{"formula": "AgIn5S7Se", "sg": "R3m, No. 160", "xc": "PET-OMat-S (machine-learned potential)", "bulk modulus B_0 [GPa]": 58}
{"formula": "CuSe3TiTl", "sg": "P21/m, No. 11", "xc": "r²SCAN", "theoretical band-gap energy [eV]": 0.3}
{"formula": "SrRh2B2", "sg": "Fddd", "xc": "r²SCAN", "√⟨u²⟩ per Cartesian component for Sr at 0 K [Å]": 0.041, "√⟨u²⟩ per Cartesian component for Rh at 0 K [Å]": 0.032, "√⟨u²⟩ per Cartesian component for B at 0 K [Å]": 0.061}
{"formula": "xenotime yttrium(III) phosphate", "sg": "I41/amd, No. 141", "case": "C incorporated on the O sublattice", "xc": "r²SCAN with HSE06 band edges", "remark": "further charges may be stable", "emission FWHM at 300 K for hole capture in charge state -1 [eV]": 0.73}
{"formula": "Co3Sc2Zr", "sg": "P4/mmm, No. 123", "xc": "PBEsol+DMFT", "largest persistent d-electron local moment in the paramagnet [μ_B]": 0.308, "largest equal-time local magnetic moment of any d shell [μ_B]": 1.441, "mass enhancement factor": 1.561}
{"formula": "LiBH4·H2O(100) slab", "sg": "P21/c, No. 14", "case": "H-terminated, with H and H beneath, from the bulk band edges", "xc": "HSE", "surface ionization potential (IP) [eV]": 8.1}
{"formula": "IrLa3Pd2Sn3", "sg": "P-62m, No. 189", "xc": "r²SCAN", "theoretical band-gap energy [eV]": 0.0}
{"formula": "La6MnS14Sn2", "sg": "P3, No. 143", "case": "at 300 K", "xc": "r²SCAN", "median free path of the heat carriers [nm]": 48, "median v_g (heat carriers) [km s⁻¹]": 2.5, "τ_median of heat-conducting phonons [ps]": 14}
{"formula": "DyNiO4Pt", "sg": "P1, No. 1", "xc": "r²SCAN+U", "calculated density [g cm⁻³]": 9.54, "formation energy ΔE_cp relative to the most competing phases [meV atom⁻¹]": 136, "total DOS at the Fermi energy [per eV per atom]": 0.04}
{"formula": "Ag(111) (Fm-3m)/SrGeTeO6(0001) (P312) interface", "xc": "r²SCAN+rVV10", "d_min (film–substrate) [Å]": 2.78, "interfacial dipole shift [eV]": 2.22}
{"formula": "nickel disilicide", "sg": "Fm-3m, No. 225", "case": "+2% uniaxial strain along [110]", "expt.": "unstrained NiSi2 (Fm-3m): volume = 13.17 Å³/atom (diffraction)", "xc": "r²SCAN+rVV10", "atomic volume [Å³/atom]": 13}
{"formula": "Li3NaS2Se2Zr", "sg": "Cmm2, No. 35", "xc": "HSE", "theoretical minimum direct band gap [eV]": 4.071, "optical transition energy (median) [eV]": 6.782}
{"formula": "MgPt2Y", "sg": "P4/mmm, No. 123", "xc": "r²SCAN", "d_NN(Mg–Pt) [Å]": 2.80, "d_NN(Y–Pt) [Å]": 2.98}
{"formula": "In on AlP(001)", "xc": "r²SCAN with HSE06 band edges", "remark": "this method failed a lab check: a barrier's change between two contacts on one III–V crystal; this method failed a lab check: a barrier's change between two nitrides or other such compounds on Si or Ge", "φ_Bn [eV]": 0.990, "φ_Bp [eV]": 1.27}
{"formula": "Ga2InTe4", "sg": "P-42m, No. 111", "xc": "r²SCAN+rVV10", "color coordinate L*": 62, "redness (a*)": -3, "b*": -5, "C*_ab": 6}
{"formula": "Cs5Mo4AsO16", "sg": "P-1", "xc": "r²SCAN", "theoretical band-gap energy [eV]": 3.8}